DFT results

compound & space group & case & functional & result & experiment \\
\hline
RuRhAl2 & P4/mmm & - & DFT (PBEsol) & lattice parameter along the a axis 4.194 Å; c-axis lattice parameter 2.983 Å; density 8.164 g/cm3; mean NN distance 2.573 Å & - \\
hexagonal InGaO3 & - & -0.8% uniaxial strain along [0001] & DFT (PBEsol) & lattice parameter along the a axis 3.337 Å; c-axis lattice parameter 11.97 Å; density 6.691 g/cm3; mean NN distance 1.989 Å; minimum distance from Ga to its nearest neighbors 1.927 Å; distance from Ga to its farthest first-shell neighbor 1.951 Å & unstrained InGaO3 (P63/mmc): a = 3.31, c = 12.039 Å (diffraction) \\
zinc-blende gallium nitride & F-43m & - & DFT (PBEsol) & lattice parameter along the a axis 4.496 Å; density 6.119 g/cm3; mean NN distance 1.947 Å; N–neighbour distance averaged over the 4 closest atoms 1.947 Å & a = 4.5 Å (zincblende, 298 K), density = 6.095 g/cm³ (zincblende) \\
BaGaSnH & P3m1 & - & DFT (PBEsol) & lattice parameter along the a axis 4.532 Å; c-axis lattice parameter 5.199 Å; density 5.867 g/cm3; mean NN distance 2.202 Å & - \\
tetragonal magnesium hydride & - & +0.5% uniaxial strain along [110] & DFT (PBEsol) & lattice parameter along the a axis 4.484 Å; c-axis lattice parameter 3.003 Å; density 1.448 g/cm3; mean NN distance 1.930 Å; minimum distance from Mg to its nearest neighbors 1.926 Å; distance from Mg to its farthest first-shell neighbor 1.950 Å & unstrained MgH2 (tetragonal, P42/mnm): a = 4.517, c = 3.02 Å; unstrained MgH2 (β, rutile type, P42/mnm): density = 1.42 g/cm³ (calculated from unit cell) \\
antifluorite Li2Se & Fm-3m & - & DFT (PBEsol) & lattice parameter along the a axis 5.978 Å; density 2.888 g/cm3; mean NN distance 2.588 Å; Li–neighbour distance averaged over the 4 closest atoms 2.588 Å & a = 6.005 Å (antifluorite), density = 2.83 g/cm³ (fluorite, X-ray) \\
Hf3ZrN2 & Amm2 & - & DFT (PBE) & lattice parameter along the a axis 3.268 Å; unit-cell parameter b 7.551 Å; c-axis lattice parameter 7.618 Å; density 11.57 g/cm3; mean NN distance 2.239 Å; Zr–neighbour distance averaged over the 3 closest atoms 2.278 Å & - \\
In2GaN2As & C2 & Se replacing N (next to 2 Ga and 2 In), 1 in 10 & DFT (PBEsol) & lattice parameter along the a axis 5.285 Å; unit-cell parameter b 15.75 Å; c-axis lattice parameter 3.717 Å; ⟨d⟩ from the doped site to its 4 NNs 2.664 Å; change in average atomic volume 4.559 % & - \\